Simulation summary

| crystal | symmetry | system | experiment | method | remark | result |
|---|---|---|---|---|---|---|
| Y<sub>4</sub>BiPSe<sub>2</sub> | P2/m | - | - | r2SCAN+rVV10 | - | calculated band gap E<sub>g</sub> 0.00 eV |
| potassium metatitanate | Cmcm | Ga replacing Ti, under the most favorable growth conditions for the defect | - | r2SCAN with HSE06 band edges | - | E<sub>form</sub> (E<sub>F</sub> at midgap) 0.48 eV |
| RbBr<sub>4</sub> | P1 | - | - | G0W0@r2SCAN | - | calculated E<sub>g</sub>,dir − E<sub>g</sub> (G0W0, no excitonic effects) 0.03 eV |
| Cs<sub>3</sub>PdH<sub>5</sub> | P4/mbm | electron carriers | - | HSE06+SOC | - | peak thermoelectric power factor per relaxation time at 600 K 26 ×10¹⁰ W/(m K² s); peak thermoelectric power factor per relaxation time at 900 K 39 ×10¹⁰ W/(m K² s) |
| Sr3Ir2Zn3 | Cmcm | - | - | r²SCAN | - | ρλ figure of merit along the worst transport axis 50.6 ×10⁻¹⁶ Ω m² |
| KAu(SO4)2 | C2/c | holes | - | r2SCAN+SOC | The holes are so heavy that they may hop rather than move in bands, which the calculation assumes | thermopower at 900 K for a doping level of 1e+18 cm⁻³ 792 μV K⁻¹; thermopower at 900 K for a doping level of 1e+19 cm⁻³ 594 μV K⁻¹; thermopower at 900 K for a doping level of 1e+20 cm⁻³ 395 μV K⁻¹; thermopower at 900 K for a doping level of 1e+21 cm⁻³ 191 μV K⁻¹ |
| copper chromium disulfide | R3m | T/K = 300 | thermal conductivity = 1.1 W/(m K) (polycrystal, 295 K, less the electrons' part, light flash diffusivity with Dulong-Petit heat capacity) | r²SCAN | - | κ<sub>L</sub>,a 2.8 W/(m K); phonon thermal conductivity along b 2.8 W/(m K); c-axis lattice thermal conductivity 2.4 W/(m K) |
| Zr2InCBi | R3m, no. 160 | - | - | r²SCAN | - | magnetic moment 0.00 μB/atom |
| Cu2CmO4 | I41/a | - | - | r²SCAN | - | energy above the convex hull 0.0 meV atom⁻¹; cohesive energy 5.07 eV per atom; ρ 9.09 g/cm³; M<sub>tot</sub> 0.00 μB per formula unit; spin-orbit-corrected formation energy per atom -1.785 eV per atom |
| CaMnIn<sub>2</sub>Cl<sub>6</sub> | R-3 | - | - | r2SCAN+U+rVV10 shifted to the HSE06 gap | - | refractive index n (λ → ∞) 1.95; optical dielectric constant 3.82; index of refraction n for 589 nm light 2.02; long-wavelength refractive-index anisotropy 0.013; Δn(589 nm) 0.010; Abbe number V<sub>d</sub> 21 |
| Cr<sub>2</sub>PdSe<sub>6</sub> | P-31m | at p = 2 GPa | - | GGA-PBEsol | - | DOS within ~0.2 eV of E<sub>F</sub> 0.479 states/eV per atom; DOS spin polarization near E<sub>F</sub> 56.04 %; maximum local spin moment 2.446 Bohr magnetons |
| Mg<sub>2</sub>PdAu<sub>2</sub> | C2/m | - | - | r²SCAN | - | atomic volume 16.7 Å³/atom |
| MnFeSi2 | Immm | - | - | r²SCAN | - | maximum local moment m<sub>max</sub> 3.34 Bohr magnetons; μ_0M_s 1.07 T; magnitude of the spin polarisation P at the Fermi energy 36 %; ferromagnetic stabilization energy relative to the lowest competing magnetic order 20 meV per magnetic atom |
| MnFe<sub>5</sub>Ga<sub>2</sub> | I4/mmm | - | - | r2SCAN-L | - | DOS within ~0.2 eV of E<sub>F</sub> 0.678 states/eV per atom; DOS spin polarization near E<sub>F</sub> 14.19 %; maximum local spin moment 2.512 Bohr magnetons |
| dolomite CaMg(CO3)2 | R-3 | - | formation enthalpy = -2325.2 kJ/mol (dolomite, 298 K, assessed for consistency with phase equilibria) | GGA-PBEsol | - | formation energy from the elements -2.24 eV per atom |
| (110)-oriented InGa<sub>7</sub>O<sub>12</sub> surface | P-1 | outermost layer 3 O, subsurface InGa<sub>3</sub>O<sub>5</sub>, from the bulk band edges | - | HSE | - | surface electron affinity 3.91 eV |
| VRhGa | I4mm | - | - | LDA | - | DOS within ~0.2 eV of E<sub>F</sub> 0.852 states/eV per atom; ⟨v<sub>F</sub>⟩ 2.608 10⁵ m/s |
| Sc2NbVO8 | Amm2 | - | - | r²SCAN | - | atomic volume 13.6 Å³/atom |
| GdLu2Al5O12 | I41/acd | - | - | r2SCAN+U, at the ground state's structure | - | estimated E<sub>C</sub> − E_5d(Ce³⁺) 0.55 eV |
| V4NiGa | Cmmm | (100) surface, 3.9 Å film | - | LDA | - | work function φ 4.66 eV |
| Lu3AlO6 | R-3 | (11-20) surface, ending in half a plane of O over O and 2 Lu, from the bulk band edges | - | r²SCAN | - | VBM depth below vacuum 5.68 eV |
| Zr3Sn2S8 | C2/m | - | - | r2SCAN+SOC | The undoped crystal's own electrons and holes change the coefficient by 10 μV/K or more up to 10¹⁸ per cm³ at 600 K and up to 10¹⁹ at 900 K, and the second set's often at heavier doping and lower temperature too. Those values hang on the gap, and on giving electrons and holes the same relaxation time. r2SCAN usually makes a gap too narrow. HSE06 gives these bands a gap of 1.03 eV | intrinsic σ/τ at 600 K 0.010 ×10¹⁸ per Ω m s; intrinsic σ/τ at 900 K 0.16 ×10¹⁸ per Ω m s |
| RbKV<sub>2</sub>Cl<sub>8</sub> | R-3 | - | - | r2SCAN+U+rVV10 | - | local magnetic moment on V 1.66 Bohr magnetons |
| CaNi<sub>2</sub>O<sub>4</sub> | P2/c | - | - | r2SCAN+U | - | 1D u<sub>rms</sub>(Ca) at 298 K 0.080 Å; 1D u<sub>rms</sub>(Ni) at 298 K 0.061 Å; 1D u<sub>rms</sub>(O) at 298 K 0.078 Å |
| Eu<sub>2</sub>Zn(BO<sub>3</sub>)<sub>2</sub> | C2/m | - | - | r²SCAN | - | energy above the convex hull 73 meV atom⁻¹; cohesive energy 5.92 eV per atom; ρ 6.46 g/cm³ |
| (11-20)-oriented LaZnSi surface | P-6m2 | 16.7 Å thick film | - | HSE | - | DOS within ~0.2 eV of E<sub>F</sub> 0.590 states/eV per atom |
| Ti<sub>3</sub>RuCN<sub>3</sub> | Pmm2 | - | - | LAK | - | DOS within ~0.2 eV of E<sub>F</sub> 0.260 states/eV per atom |
| Na2UTe3 | C2/m, no. 12 | - | - | HSE | - | calculated band gap E<sub>g</sub> 0.00 eV |
| KGa(SeO<sub>3</sub>)<sub>2</sub> | Pnma | - | - | r²SCAN | - | magnitude of e²qQ/h at the Ga site 5.81 MHz; highest NQR transition frequency for Ga 2.97 MHz |
| α-dysprosium disilicate | - | - | - | r²SCAN | - | B/G 2.53; longitudinal wave velocity 5.87 km/s; transverse wave speed c<sub>T</sub> 2.99 km/s; average speed of sound 3.35 km/s; Debye temperature (Θ<sub>D</sub>) 437 K; minimum phonon thermal conductivity 1.3 W/(m K) |
| Ba<sub>11</sub>InAs<sub>9</sub> | Iba2 | - | - | r2SCAN+rVV10 | - | zz component of the In electric-field-gradient tensor in its principal axis system -3.38 ×10²¹ V/m²; EFG asymmetry parameter η at the In site 0.50; magnitude of e²qQ/h at the In site 63.0 MHz; highest NQR transition frequency for In 10.3 MHz |
| Rb<sub>2</sub>Se<sub>3</sub>O<sub>7</sub> | P-1 | - | - | r²SCAN | - | rubidium 4p occupation number per atom 6.0; occupied Rb 4p band centre relative to the VBM -8.80 eV; selenium 4p occupation number per atom 2.2; occupied Se 4p band centre relative to the VBM -4.54 eV; oxygen 2p occupation number per atom 4.9; occupied O 2p band centre relative to the VBM -2.33 eV |